{"compound": "Sc3NiRu2", "space_group": "P4/mmm", "method": "r2SCAN", "computed band gap [eV]": 0.00}
{"compound": "Sc6SiTe3S2", "space_group": "C2/m", "method": "r2SCAN", "computed band gap [eV]": 0.00}
{"compound": "CaCrRh2", "space_group": "P4/mmm", "system": "at 9 gigapascals", "method": "WC", "computed band gap [eV]": 0.00}
{"compound": "Ca10MgCd", "space_group": "I4/mmm", "method": "HSE06", "computed band gap [eV]": 0.00}
{"compound": "YNaSn2S4", "space_group": "P2/m", "method": "M11", "computed band gap [eV]": 5.45}
{"compound": "NbGaF6", "space_group": "P312", "system": "+1.6% isotropic strain within the (0001) plane", "method": "HSE06", "computed band gap [eV]": 4.20}
{"compound": "Rb6Br2Cl3F", "space_group": "C2/m", "method": "HSE06", "computed band gap [eV]": 5.76}
{"compound": "V3TaN", "space_group": "Pm-3m", "method": "HISS+SOC", "computed band gap [eV]": 0.00}
{"compound": "Na2LiAg2AuC6", "space_group": "C2", "method": "r2SCAN", "computed band gap [eV]": 2.24}
{"compound": "MgCN2", "space_group": "R-3m", "method": "HSE06", "computed band gap [eV]": 5.05}
{"compound": "Zr5ZnAl4", "space_group": "P4/mmm", "method": "r2SCAN", "computed band gap [eV]": 0.00}
{"compound": "LiGaSeS", "space_group": "I212121", "system": "-1.5% isotropic strain within the (001) plane", "method": "HSEsol", "computed band gap [eV]": 3.73}
{"compound": "LuPSe", "space_group": "Pnma", "method": "r2SCAN", "computed band gap [eV]": 0.00}
{"compound": "Ca2NiPt3Ga4", "space_group": "P-4m2", "method": "r2SCAN", "computed band gap [eV]": 0.00}
{"compound": "Pb3SeSI2", "space_group": "P2/m", "system": "(2,2) superlattice", "method": "HSE06", "computed band gap [eV]": 1.89}
{"compound": "Ca2Hf5O12", "space_group": "P-1", "method": "HSE06", "computed band gap [eV]": 5.99}
{"compound": "Ru3Al5", "space_group": "P-6m2", "method": "HSE06", "computed band gap [eV]": 0.00}
{"compound": "Ruddlesden-Popper Sr2TiO4", "method": "rVV10", "computed band gap [eV]": 1.98, "experiment": "band gap = 3.33 eV (Ruddlesden-Popper n=1 layered perovskite, tetragonal, powder, UV-Vis diffuse reflectance)"}
{"compound": "open-framework Si (Si24)", "space_group": "Cmcm", "method": "r2SCAN", "computed band gap [eV]": 0.71, "experiment": "band gap = 1.29 eV (powder, optical absorption edge)"}
{"compound": "As2S2Se", "space_group": "R-3m", "system": "at the lattice parameters of Sc2S2Se", "method": "HSE06+D3(BJ)", "computed band gap [eV]": 0.94, "experiment": "unstrained As2S2Se (amorphous): optical gap = 1.79 eV (298 K, photon energy where absorption coefficient is about 8 cm-1, optical transmission)"}
{"compound": "RuNi4", "space_group": "Immm", "method": "vdW-DF2", "computed band gap [eV]": 0.00}
{"compound": "Rb3ZnH5", "space_group": "I4/mcm", "method": "GW (G0W0 from r2SCAN)", "computed band gap [eV]": 5.90}
{"compound": "CsRbHfWO3(BO3)2", "space_group": "Pna21", "method": "HSE06", "computed band gap [eV]": 3.93}
{"compound": "Tl2CdGeTe4", "space_group": "I-42m", "method": "HSE06", "computed band gap [eV]": 0.94}